DFT results

formula  symmetry  system  functional  remark  result  experimental value
UCr3Na4O14  P-1  -  r²SCAN  -  average partial charge on sodium by Bader partitioning 0.91 e; average partial charge on chromium by Bader partitioning 2.20 e; average partial charge on uranium by Bader partitioning 3.09 e; average partial charge on oxygen by Bader partitioning -0.95 e  -
CsGa2H3P2O10  P21/c  -  r²SCAN  -  hole effective mass m_h* at 19° from [001] 3.0 m_e; effective mass of holes at 19° to the bc-plane normal 6.7 m_e; hole effective mass along the b axis 12 m_e  -
SnS  P4/nmm  -  r2SCAN+rVV10  -  Sn 5s electron count per atom (filled states) 1.8; normalized first moment of the occupied Sn 5s projected density of states about the VBM -5.55 eV; Sn 5p electron count per atom (filled states) 1.7; S 3p electron count per atom (filled states) 4.6; normalized first moment of the occupied S 3p projected density of states about the VBM -3.10 eV  -
Rh4ZrHfMg2  P4/mmm  -  r2SCAN+SOC  -  density of states N(E) averaged over approximately E_F ± 0.4 eV 0.281 states/eV per atom  -
AlSb  P42/mnm  -  r²SCAN  -  V/N 31.0 Å³ per atom  AlSb (F-43m): volume 28.86 Å³/atom (diffraction)
WNiO4  C2/m  -  r2SCAN+U  -  E above hull 35 meV atom⁻¹; density 6.84 g/cm³  -
TlUV2O8  P-3m1  -  HSE  -  size of the largest magnetic moment inside any uranium atomic sphere 0.88 Bohr magnetons  -
CsMn(CN)3  Fm-3m  -  r2SCAN+U and HSE06  -  static k value 9.8  -
2H-ScCuO2  P63/mmc  oxygen vacancy  r2SCAN with HSE06 band edges  further charges may be stable  transition level ε(2+/+) measured from the VBM 0.70 eV; transition level ε(2+/+) measured down from the CBM 2.97 eV; transition level ε(+/0) measured from the VBM 1.15 eV; transition level ε(+/0) measured down from the CBM 2.51 eV  -
ZrTcBN  Cmcm  -  the RPA on the volume (on r2SCAN's orbitals)  -  RPA equilibrium volume 10.89 Å³ per atom  -
Bi2Rh2La  P21/m  -  r²SCAN  -  real relative permittivity (n² − k²) at 633 nm 0.48; ε_2 at 633 nm 14  -
Na3Cl2Br  P-3m1  -  PBEsol+D3  -  E_f -2.03 eV/atom  -
Bi2CoO6  P-31m  -  r²SCAN  -  maximum local spin moment 2.707 Bohr magnetons  -
CoFeHf2  P4/mmm  -  r²SCAN  -  E_f -0.27 eV/atom  -
CdMgSi2P4  I-4  temperature: 300, mass of: P, mass: 74.9  Boltzmann equation in r2SCAN, with P's mass set to 74.9  -  wave-like tunneling fraction of the lattice thermal conductivity at room temperature from the Boltzmann transport equation in r2SCAN with the mass of one element altered 0.52 %; 4-phonon to total scattering rate ratio τ_4ph⁻¹/τ_tot⁻¹ for heat-carrying modes with one element's mass rescaled (phonon BTE, r2SCAN, 300 K) 8.3 %; mean free path Λ_50 at which the normalized cumulative κ_lat reaches 0.5 (r²SCAN BTE, one element's mass modified, T = 300 K) 290.9 nm; r2SCAN phonon thermal conductivity in the a direction at room temperature from Boltzmann transport theory with one element's mass artificially altered 13.70 W/mK; r2SCAN lattice thermal conductivity κ_lat in the b direction at room temperature from the Boltzmann transport equation with one element's mass altered 13.70 W/mK; phonon thermal conductivity in the c direction at room temperature from the BTE with r2SCAN force constants and one element assigned a different mass 12.78 W/mK  -
PtRu5Sc6  Immm  -  r²SCAN  -  imaginary part of the dielectric constant due to interband transitions at 3 eV 12; imaginary part of the dielectric constant due to interband transitions at 5 eV 13  -